First-principles data

Crystal; Space group; Case; Theory; Remark; Result; lab value
cubic scandia; Ia-3; V_{Sc}–Zr_{Sc} center; PBE0; the host may rearrange around Zr_Sc–v_Sc(+1); pairing energy (> 0 is attractive) for Zr_{Sc}^• + V_{Sc}^× → (Zr_{Sc}-V_{Sc})^• 0.38 eV; -
Ca3Al2Sn2; Immm; -; r2SCAN meta-GGA; -; "colour parameter L* 74; CIELAB a* 0.00; CIE 1976 b* coordinate 0.00; C*ab 0.00"; -
amorphous Ge20Se50Te30; -; -; r²SCAN+rVV10; "a learned potential made the glass; this method failed its lab check; its conductivities tend to be low"; κAF at 600 K 0.126 W/(m·K); -
Cr2As; P4/nmm; -; r²SCAN+rVV10; -; "largest site-resolved magnetic moment 3.28 Bohr magnetons; magnetisation μ0M 0.00 T; absolute spin polarisation at the Fermi level 0.00 %; energy of the lowest non-ferromagnetic order relative to the ferromagnetic state -322.9 meV per magnetic atom"; ordered moment 0.4 μB (Cu2Sb type, for Cr, M(I) site)
BiAs3S6; P2_1/m; electron transport; HSE06 + spin-orbit coupling; -; "S at carrier concentration 1e+18 cm⁻³ and T = 300 K -494 μV K⁻¹; S at carrier concentration 1e+19 cm⁻³ and T = 300 K -298 μV K⁻¹; S at carrier concentration 1e+20 cm⁻³ and T = 300 K -115 μV K⁻¹; S at carrier concentration 1e+21 cm⁻³ and T = 300 K -34 μV K⁻¹"; -
AgMo6S8; R-3; -; r2SCAN meta-GGA; -; density of electronic states at εF 0.53 per eV per atom; -
RhSn; P6_3/mmc; -; r2SCAN meta-GGA; -; nearest-neighbour bond length d(Rh–Sn) 2.68 angstrom; -
TlAg2RuCl6; R-3; -; r²SCAN+rVV10; -; "avg. Bader vol. (Tl) 31.6 Å3; avg. Bader vol. (Ag) 18.8 Å3; avg. Bader vol. (Ru) 13.3 Å3; avg. Bader vol. (Cl) 27.8 Å3"; -
Cu2O(SeO4); C2/c; -; HSE06 hybrid DFT; -; theoretical energy band gap 3.21 eV; -
Mg2Nb2VO8; C2/c; -; r²SCAN+U; -; "density ρ 4.72 g/cc; signed distance to the hull of all other phases (positive above) 10 meV per atom"; -
SrCaNi2H6; P4/mmm; -; r2SCAN meta-GGA; -; net magnetic moment μ 0.00 μ_B/atom; -
Ti2FeCu; P4/mmm; -; MACE-MPA-0 (machine-learned potential); -; formation enthalpy -0.21 eV per atom; -
tetragonal In₂Se₄Te; I4/m, tetragonal; indium-site samarium, at the allowed chemical potentials that minimize its formation energy; r²SCAN+rVV10 with HSE06 band edges; further charges may be stable; formation energy E_f of the defect with charge 0 for a Fermi level at the top of the valence band 1.17 eV; -
β-lithium orthotantalate; -; (0 0 1) face, Li3TaO4 termination above Li3TaO4, from the bulk band edges; r2SCAN meta-GGA; -; VBM depth below vacuum 7.01 eV; -
monoclinic Cu2SiS3(010) grown on TiO2(101) (I4_1/amd); -; -; r²SCAN+rVV10 with HSE06 band edges; -; "VBM of the film relative to the substrate 2.70 eV; CBM of the film relative to the substrate 1.61 eV"; -
BaAl2Si2; I4/mmm; (0 0 1) face, a half layer of Ba termination above Si; r2SCAN meta-GGA; -; work function Φ 1.57 eV; -
C14H14N2O5; P-1; -; r²SCAN+rVV10; -; "hole effective mass at 6° from the a axis 2.2 m0; hole mass mh at 6° off the b-axis 14 m0"; -
CAs2O5; P1; -; r²SCAN and r²SCAN+rVV10; -; wavenumber of the highest-lying longitudinal polar phonon 1716 1/cm; -
ordered Mg0.25Zn0.75O; P-43m; -; HSE06 hybrid DFT; -; theoretical energy band gap 3.06 eV; Mg0.25Zn0.75O (alloy, wurtzite, P63mc): band gap 3.8 eV (film, 300 K, optical absorption)
rhodium tetrafluoride (RhF4); Fdd2; -; r2SCAN meta-GGA; -; formation enthalpy -1.65 eV per atom; -
C14H14N4O4Zn; Cc; -; r²SCAN+rVV10; -; splitting of the top two valence bands 0.00 eV; -
TaNi5; P-62m; -; DFT (PBEsol); -; bulk modulus B0 241 GPa; -
CsMn2PdBr8; P-1; -; r²SCAN+U+rVV10; -; "electron m* at 5° relative to [111] 0.89 m0; effective electron mass along a direction 22° from [010] 3.8 m0; electron m* at 29° relative to [10−1] 33 m0"; -
BiV3O9; C222_1; gap: HSE06; the Bethe-Salpeter equation (on r²SCAN's bands); -; "Bethe-Salpeter binding energy Eb of the first singlet exciton 1.330 eV; splitting between the lowest singlet and the lowest bright exciton 385 meV; energy spacing from the lowest singlet exciton (S1) to the first nondark one 0.000 meV; total oscillator strength density of the lowest-lying bright exciton 0.42 per nm³; oscillator strength of the first bright exciton along its strongest polarization direction 1.3 per nm³; energy of the lowest singlet exciton relative to the lowest triplet 242.1 meV"; -
AuSnAs; C2; -; HSE06 + spin-orbit coupling; -; "undoped electrical conductivity over relaxation time at room temperature 0.084 ×10¹⁸ per Ω m s; undoped electrical conductivity over relaxation time at 600 K 1.2 ×10¹⁸ per Ω m s; undoped electrical conductivity over relaxation time at 900 K 4.5 ×10¹⁸ per Ω m s"; -
potassium perbromate (KBrO4); Pnma; -; r2SCAN meta-GGA; -; "band gap pressure coefficient -3.7 meV/GPa; theoretical slope of Eg versus the natural logarithm of volume 0.08 eV; theoretical volume deformation potential of the minimum direct band gap 0.11 eV; hydrostatic bulk modulus 20.3 GPa"; -
cubic AlP(110) grown on cubic FeS2(100), lattice match 2; -; -; r²SCAN+rVV10 with HSE06 band edges; -; "VBM of the film relative to the substrate 0.358 eV; CBM of the film relative to the substrate 0.384 eV"; -
Ti2Ni3Zn2; R-3m; -; r2SCAN meta-GGA; -; "colour parameter L* 75; CIELAB a* 1; CIE 1976 b* coordinate -1; C*ab 1"; -
Ba2TeF2; I4/mmm; -; r²SCAN+rVV10; -; "rms displacement of Ba along c at 298 K 0.105 angstrom; r.m.s. amplitude of thermal vibration of Ba transverse to the c-axis at T = 298 K 0.099 angstrom; rms displacement of Te along c at 298 K 0.118 angstrom; r.m.s. amplitude of thermal vibration of Te transverse to the c-axis at T = 298 K 0.102 angstrom; rms displacement of F along c at 298 K 0.119 angstrom; r.m.s. amplitude of thermal vibration of F transverse to the c-axis at T = 298 K 0.113 angstrom"; -
ZnMn2GeO6; R3; -; r²SCAN+U; -; formation enthalpy -1.91 eV per atom; -
Mg5CdS6; C2/m; at a temperature of 300 K; r2SCAN meta-GGA; -; "median phonon MFP for thermal transport 22 nm; median phonon group velocity (heat-carrying modes) 3.4 km/s; median τph (heat carriers) 6.2 ps"; -
Li2BaSiSe4; I-42m; (2 1 1) face; r²SCAN+rVV10; -; specific surface energy 0.59 J/m^2; -